When NbVMo3 (Cmcm) is calculated with r2SCAN, the minimum vanadium–molybdenum bond distance d_min is 2.68 angstrom, the Mo–Mo nearest-neighbor distance is 2.71 angstrom and the minimum niobium–molybdenum bond distance d_min is 2.72 angstrom.
In the lab, Li2CN2 (I4/mmm) shows a = 3.687, c = 8.668 Å (diffraction) and a density of 1.51 g/cm³ (tetragonal). We ran PBEsol on Li2CN2 (I4/mmm) and found that its cell parameter a is 3.661 angstrom, its unit-cell edge length c is 8.696 angstrom, its mass per unit volume is 1.536 g/cc and its mean nearest-neighbor separation is 1.564 angstrom.
When a mercury monovacancy in cinnabar HgTe is calculated with r2SCAN+rVV10 with HSE06 band edges, the (2−/0) defect level above the top of the valence band is 0.28 eV and the (2−/0) defect level below the bottom of the conduction band is 0.68 eV.
We ran GFN1-xTB (tight binding) on Ga5PAs4 (Imm2) ((001) biaxial strain, ε = -1.5%) and found that its volume per atom is 23.3 Å³ per atom.
Experimentally, K2Sn2O3 (rhombohedral, R-3m) has a density of 3.98 g/cm³. When cubic K2Sn2O3 is calculated with r2SCAN, the mass per unit volume is 4.13 g/cc, the decomposition energy (negative if stable) is -54 meV atom⁻¹ and the cohesion energy is 3.98 eV atom⁻¹.
We ran r2SCAN+rVV10 on Cs2Ce2CrSe6 (C2/m) and found that its orbital-resolved DOS at E_F for Ce 5d (eV⁻¹ per Ce atom) is 0.007, its orbital-resolved DOS at E_F for Ce 4f (eV⁻¹ per Ce atom) is 5.27, its orbital-resolved DOS at E_F for Cr 3d (eV⁻¹ per Cr atom) is 0.002 and its orbital-resolved DOS at E_F for Se 4p (eV⁻¹ per Se atom) is 0.003.
When Sr2FeTeO6 (P-1) is calculated with r2SCAN+U, the calculated E_g is 1.43 eV.
In the lab, Sb2S3 (Pnma) shows a density of 4.6 g/cm³ (orthorhombic) and a bulk modulus of 26.9 GPa. When stibnite Sb2S3 is calculated with r2SCAN+rVV10, the shear modulus G is 16.8 GPa, the tensile modulus is 42.2 GPa, the Poisson's ratio σ is 0.25, the mass per unit volume is 4.56 g/cc, the hydrostatic bulk modulus is 25.1 GPa and the A^U is 1.7.
Experiment gives unstrained Ba5Ta4O15 (P-3m1) a band gap of 3.98 eV (powder, UV-vis diffuse reflectance). We ran LDA on Ba5Ta4O15 (P-3m1) (+3% biaxial strain in the (0001) plane) and found that its calculated E_g is 2.82 eV.
We ran r2SCAN+U on Li4CoCrO6 (C2) and found that its ⟨μ_spin(Co)⟩ including induced moments is 1 μB and its ⟨μ_spin(Cr)⟩ including induced moments is 2 μB.
We ran r2SCAN on InRuO4 (P2_1/c) and found that its C46 is -44.8 GPa.
When RbCu(CO3)2 (R-3) is calculated with r2SCAN, the energy above the hull (EAH) is 16 meV atom⁻¹, the cohesion energy is 5.05 eV atom⁻¹ and the mass per unit volume is 3.50 g/cc.
We ran r2SCAN on a learned potential's paths on manganese vacancy hopping in Mn5Ga3 (Cmmm) (path: the easiest) and found that its diffusion energy barrier is 0.99 eV.
We ran r2SCAN on SrCaPt10 (Pmmm) and found that its ε″ (interband, 3 eV) is 12 and its ε″ (interband, 5 eV) is 5.3.
We ran r2SCAN+rVV10 on C14H12Cl4Sn (C2/c) and found that its average electron effective mass is 3.60 m_e.
When hole-type charge carriers in Tl4V2O7 (P-3m1) is calculated with HSE06+SOC, the Seebeck coefficient at 900 K and a carrier concentration of 1e+18 cm⁻³ is 600 uV/K, the Seebeck coefficient at 900 K and a carrier concentration of 1e+19 cm⁻³ is 403 uV/K, the Seebeck coefficient at 900 K and a carrier concentration of 1e+20 cm⁻³ is 217 uV/K and the Seebeck coefficient at 900 K and a carrier concentration of 1e+21 cm⁻³ is 89 uV/K.
When NaMgVCl6 (P-31c) is calculated with r2SCAN+U, the heat of formation is -1.85 eV atom⁻¹.
When Mg2Rh3Sn (P-3m1) is calculated with r2SCAN, the density of states at the Fermi energy is 0.23 per eV per atom.
When La3N2 (P-3m1) is calculated with r2SCAN+rVV10, the intraband plasma frequency is 3.05 eV, the Fermi velocity v_F (rms) is 4.23 ×10⁵ m/s, the ρ·λ is 23.6 ×10⁻¹⁶ Ω m², the minimum unscreened plasma frequency is 2.52 eV, the Drude plasma energy (maximum over directions) is 3.28 eV and the ρ × λ (best axis) is 21.3 ×10⁻¹⁶ Ω m².
When CuMg30AlO32 (P4/mmm) is calculated with HSE06, the net spin moment is 0.00 μB/atom.
When PrCuIn (P-62m) is calculated with r2SCAN, the rate of change of the top mode's frequency with pressure is 5.0 cm-1/GPa, the Grueneisen coefficient of the highest-lying vibrational mode is 2.20, the minimum mode Grüneisen parameter γ_min (ω ≥ 50 cm-1) is 1.4 and the modulus of volume elasticity is 72 GPa.
We ran r2SCAN+rVV10 shifted to the HSE06 gap on Li2Ba4Cd3As6 (Cmcm) and found that its calculated energy difference ΔE (absorption onset minus band gap) is 0.28 eV, its optical absorption edge at 10 μm⁻¹ (direct transitions only) is 1.84 eV, its direct contribution to the absorption coefficient at 589 nm is 15 per μm and its limiting efficiency of a 0.5-micrometre-thick solar cell based on the direct absorption spectrum is 24.7 %.
We ran r2SCAN on BaCu2BS4 (I-42m) and found that its Cu magnetic moment is 0.14 μB and its S magnetic moment is 0.04 μB.
We ran r2SCAN on YRu2BC (Cmcm) and found that its CIELAB lightness L* is 78, its CIELAB a* (+ red, − green) is 1, its CIE b* is 2 and its CIELAB chroma C* is 2.
We ran r2SCAN on Ca2GaSbO6 (P2_1/c) and found that its compression modulus is 175 GPa.
We ran r2SCAN+rVV10 with HSE06 band edges on I-42d AgInSe2(103) on I-42d CuGaTe2(103), fit 2 (remark: not checked against measurements) and found that its valence band offset ΔE_v (positive if lower in CuGaTe2) is -0.68 eV and its conduction band offset ΔE_c (positive if lower in CuGaTe2) is -1.00 eV.
We ran r2SCAN+rVV10 on Tb4OsCl4 (C2/c) and found that its ⟨V_Bader⟩(Tb) is 18.6 Å³, its ⟨V_Bader⟩(Os) is 33.3 Å³ and its ⟨V_Bader⟩(Cl) is 29.4 Å³.
We ran HSE06+SOC on Sn2S3 (P2_1/m) and found that its intrinsic thermopower along the most conductive direction at 600 K is 439 uV/K, its intrinsic thermopower along the most conductive direction at 900 K is 185 uV/K, its Seebeck coeff. (intrinsic, 2nd most conductive direction, 600 K) is -261 uV/K, its Seebeck coeff. (intrinsic, 2nd most conductive direction, 900 K) is -223 uV/K, its thermopower S at 600 K (undoped, direction of third-highest electrical conductivity) is -847 uV/K and its thermopower S at 900 K (undoped, direction of third-highest electrical conductivity) is -533 uV/K.
We ran LDA on Zr2O (P-3m1) and found that its lowest zone-center optical phonon frequency (negative if imaginary) is 110.1 1/cm.
We ran r2SCAN+U on HfTaMoO6 (P-31c) and found that its splitting between the top valence band and the next same-spin band is 0.11 eV.
We ran r2SCAN on hexagonal Pd2Ge (P-62m) (for T = 300 K) (remark: metallic, and in good metals electrons carry most of the heat; the lattice part leaves out scattering by electrons, so may be too high) and found that its electronic thermal conductivity LσT at 300 K (Wiedemann–Franz) is 44 W/(m·K), its lattice thermal conductivity is 1.1 W/(m·K), its lattice thermal conductivity κ_pure of isotopically pure material is 1.1 W/(m·K), its phonon thermal conductivity for a grain size of 100 nm is 1.0 W/(m·K), its phonon thermal diffusivity is 0.43 mm²/s, its ρc_v is 2.63 MJ/(m³ K) and its heat-capacity-weighted mean anharmonic linewidth relative to frequency (%) is 7.0.
When AuZn4 (I4/m) is calculated with r2SCAN, the width of the hyperbolic frequency range is 0.00 eV and the mean imaginary part of the interband dielectric function from 800 to 2500 nm is 61.